The first ionization energy of the francium atom is 4.07 eV. Radium has a first ionization energy of 5.28 eV. The first ionization energy of actinium is 5.38 eV. The first ionization energy of the thorium atom is 6.31 eV. In the gas phase, uranium has a first ionization energy of 6.19 eV as a free atom. The first ionization energy of neptunium is 6.27 eV. Tables give the first ionization energy of plutonium as 6.03 eV. The first ionization energy of americium is 5.97 eV. The first ionization energy of Cm is 5.99 eV. For Bk, the first ionization energy is 6.20 eV.